At the HSE (25% exact exchange in Si, 33% in Ge) defect energies with mass action level, 900 °C-grown Ge with 10^19.85/cm³ Ga doping shows a decimal logarithm of the hole number density per cubic centimetre of 19.85 and a supersaturation Δμ of -0.593 eV.
At the PBE level, TmZrPd4Sn2 (R-3m, #166) shows a bulk elastic modulus of 122 GPa.
At the r2SCAN level, Ca2CrO3 (Immm) shows a formation energy per atom of -2.79 eV atom⁻¹.
At the r2SCAN+rVV10 level, Sr2AgO2Br (R-3m) shows a formation energy per atom of -2.20 eV atom⁻¹.
At the r2SCAN+rVV10 level, NaC4 (Cmcm, #63) (no spin) shows a calculated VBM–CBM gap of 0.00 eV.
In experiments on TeI (P-1), the volume is 38.41 Å³/atom (diffraction). At the optB86b-vdW level, TeI (R-3m, #166) shows a V/N of 36.4 Å^3/atom.
According to r2SCAN+rVV10, Cs2In3 (I4/mmm, #139) has a total magnetic moment per atom of 0.00 μB per atom.
According to r2SCAN, CsBe2F5 (P4132, #213) has a density of 3.32 g/cm^3, an energy relative to competing phases of -16 meV per atom and a cohesive energy E_c of 5.03 eV atom⁻¹.
At the HSE06 level, Li5ScO4 (P2/m, #10) shows a calculated VBM–CBM gap of 5.72 eV.
At the HSE06 level, Li2AcSbS4 (C2) shows a calculated VBM–CBM gap of 1.97 eV.
At the r2SCAN level, Ba3SrB8S16 (P422, #89) shows a total magnetic moment per atom of 0.00 μB per atom.
According to VASP (PBEsol with hybrid band edges), BAs grown in a hydrogen ambient (10^−1 bar, 900 °C, anion share 0.5) with Be at a doping level of 10^20.35 cm⁻³ and given a post-growth anneal at 700 °C has a decimal logarithm of the hole number density per cubic centimetre of 20.35, a log10 of the solubility limit in cm⁻³ of 19.22 and a supersaturation Δμ of 0.579 eV.